{"compound": "Al4Fe5Nb", "space_group": "No. 123", "method": "r²SCAN", "atomic volume [Å³/atom]": 12.9}
{"compound": "LiAlGe", "space_group": "F-43m", "experimental value": "volume 17.81 Å³/atom (293 K, diffraction)", "method": "HSE", "atomic volume [Å³/atom]": 17.7}
{"compound": "BiPd4Se", "space_group": "No. 74", "method": "r²SCAN", "atomic volume [Å³/atom]": 17.9}
{"compound": "Hg3SnTe5Zn", "space_group": "No. 160", "method": "r²SCAN", "atomic volume [Å³/atom]": 35.9}